With revTPSS, we obtain for 1T-TiSe2 (P-3m1) a G_iso of 22.6 GPa, a Young's modulus (isotropic average) of 52.9 GPa, a ν_iso of 0.171, a C11 of 109 GPa, a C12 of 21.0 GPa and a C13 of 6.5 GPa. As measured, it has a C11 of 120 GPa and a C12 of 42 GPa.